Computed values

AlTiC2 in No. 123 / DFT-r2SCAN / min. optical phonon freq. at Γ (imag. as negative) 239.4 cm-1 / mean coefficient of linear thermal expansion at room temperature 8.356 ppm/K / CTE perpendicular to c at room temperature 7.106 ppm/K / linear thermal expansivity along c at room temperature 10.86 ppm/K / Grüneisen parameter at room temperature 1.829 / Cp (300 K) 75.80 J/(mol K)
MgGe2 in No. 166 / PET-OMAD-S (machine-learned potential) / min. optical phonon freq. at Γ (imag. as negative) 162.8 cm-1 / mean coefficient of linear thermal expansion at room temperature 16.69 ppm/K / CTE perpendicular to c at room temperature 5.829 ppm/K / linear thermal expansivity along c at room temperature 38.42 ppm/K / Grüneisen parameter at room temperature 1.431 / Cp (300 K) 72.45 J/(mol K)
PdAg in Pmmn / PET-OMAD-S (machine-learned potential) / min. optical phonon freq. at Γ (imag. as negative) 82.28 cm-1 / mean coefficient of linear thermal expansion at room temperature 16.21 ppm/K / Grüneisen parameter at room temperature 2.837 / Cp (300 K) 50.06 J/(mol K) / entropy (298.15 K) 75.38 J/(mol K)
SiC in No. 58 / PET-OMAD-S (machine-learned potential) / min. optical phonon freq. at Γ (imag. as negative) 184.9 cm-1 / mean coefficient of linear thermal expansion at room temperature 3.000 ppm/K / Grüneisen parameter at room temperature 0.798 / Cp (300 K) 28.78 J/(mol K) / entropy (298.15 K) 18.876 J/(mol K); vs lab value: SiC (hexagonal, P63mc): linear thermal expansion coefficient = 4.3 10⁻⁶/K, standard entropy = 3.94 cal/(mol K) (298.15 K); SiC (phase not stated): Grüneisen parameter = 0.76 (high-temperature value, thermal expansion); SiC (α, P63mc): heat capacity = 26.82 J/(mol K) (293 K, ceramic of density 3.14 g/cm3)
marcasite-type FeSe2 in Pnnm, at 4 GPa / DFT-r2SCAN / min. optical phonon freq. at Γ (imag. as negative) 155.2 cm-1 / mean coefficient of linear thermal expansion at room temperature 7.766 ppm/K / Grüneisen parameter at room temperature 1.449 / Cp (300 K) 67.83 J/(mol K) / entropy (298.15 K) 74.64 J/(mol K); vs lab value: FeSe2 (Pnnm) at ambient pressure: heat capacity = 72.9 J/(mol K) (298 K), standard entropy = 86.91 J/(mol K) (298.15 K, evaluated compilation)
stannite CdCu2GeS4 / DFT-PBEsol / min. optical phonon freq. at Γ (imag. as negative) 57.07 cm-1 / mean coefficient of linear thermal expansion at room temperature 7.324 ppm/K / Grüneisen parameter at room temperature 0.893 / Cp (300 K) 182.32 J/(mol K) / entropy (298.15 K) 255.60 J/(mol K)
Ag2MgGeS4 in No. 111 / DFT-PBEsol / min. optical phonon freq. at Γ (imag. as negative) 25.48 cm-1 / mean coefficient of linear thermal expansion at room temperature 2.997 ppm/K / Grüneisen parameter at room temperature 0.336 / Cp (300 K) 181.44 J/(mol K) / entropy (298.15 K) 273.76 J/(mol K)
ZrO2 in P42/nmc, at 5 GPa / DFT-r2SCAN / min. optical phonon freq. at Γ (imag. as negative) 134.4 cm-1 / mean coefficient of linear thermal expansion at room temperature 8.303 ppm/K / CTE perpendicular to c at room temperature 7.417 ppm/K / linear thermal expansivity along c at room temperature 10.07 ppm/K / Grüneisen parameter at room temperature 1.880 / Cp (300 K) 56.49 J/(mol K); vs lab value: ZrO2 (tetragonal, P42/nmc) at ambient pressure: linear thermal expansion coefficient = 10 10⁻⁶/K (ceramic, yttria-stabilised (Y-TZP)), linear thermal expansion coefficient = 11.4 10⁻⁶/K (along c, yttria-stabilised), heat capacity = 51.6 J/(mol K) (ceramic, 298 K)
CdHgSeTe in R3m / DFT-PBEsol / min. optical phonon freq. at Γ (imag. as negative) 25.31 cm-1 / mean coefficient of linear thermal expansion at room temperature 4.630 ppm/K / Grüneisen parameter at room temperature 0.496 / Cp (300 K) 97.48 J/(mol K) / entropy (298.15 K) 193.04 J/(mol K)
ordered Sc0.5In0.5N in No. 164 / PET-OMAD-S (machine-learned potential) / min. optical phonon freq. at Γ (imag. as negative) 77.51 cm-1 / mean coefficient of linear thermal expansion at room temperature 10.31 ppm/K / Grüneisen parameter at room temperature 2.039 / Cp (300 K) 41.28 J/(mol K) / entropy (298.15 K) 41.84 J/(mol K)
PdHfSi in No. 62 / DFT-PBEsol / min. optical phonon freq. at Γ (imag. as negative) 104.5 cm-1 / mean coefficient of linear thermal expansion at room temperature 7.919 ppm/K / Grüneisen parameter at room temperature 1.849 / Cp (300 K) 68.82 J/(mol K) / entropy (298.15 K) 89.31 J/(mol K)
MgTiRhGa in F-43m / DFT-PBEsol / min. optical phonon freq. at Γ (imag. as negative) 168.4 cm-1 / mean electronic dielectric constant ε_∞ 23.42 / mean coefficient of linear thermal expansion at room temperature 11.53 ppm/K / Grüneisen parameter at room temperature 1.936 / Cp (300 K) 92.64 J/(mol K) / entropy (298.15 K) 114.72 J/(mol K)
Cu2P in No. 225 / DFT-PBEsol / min. optical phonon freq. at Γ (imag. as negative) 158.4 cm-1 / mean coefficient of linear thermal expansion at room temperature 14.27 ppm/K / Grüneisen parameter at room temperature 2.039 / Cp (300 K) 71.67 J/(mol K) / entropy (298.15 K) 95.04 J/(mol K)
C15 V2Ta / DFT-PBEsol / min. optical phonon freq. at Γ (imag. as negative) 155.0 cm-1 / mean coefficient of linear thermal expansion at room temperature 6.540 ppm/K / Grüneisen parameter at room temperature 1.542 / Cp (300 K) 72.03 J/(mol K) / entropy (298.15 K) 90.87 J/(mol K)
Be2BaN2 in No. 140 / PET-OMAD-S (machine-learned potential) / min. optical phonon freq. at Γ (imag. as negative) 94.14 cm-1 / mean coefficient of linear thermal expansion at room temperature -0.323 ppm/K / CTE perpendicular to c at room temperature 11.59 ppm/K / linear thermal expansivity along c at room temperature -24.15 ppm/K / Grüneisen parameter at room temperature -0.043 / Cp (300 K) 81.70 J/(mol K)
NbS in P-6m2 / DFT-r2SCAN / min. optical phonon freq. at Γ (imag. as negative) 352.5 cm-1 / mean coefficient of linear thermal expansion at room temperature 7.868 ppm/K / CTE perpendicular to c at room temperature 6.241 ppm/K / linear thermal expansivity along c at room temperature 11.12 ppm/K / Grüneisen parameter at room temperature 1.857 / Cp (300 K) 45.28 J/(mol K)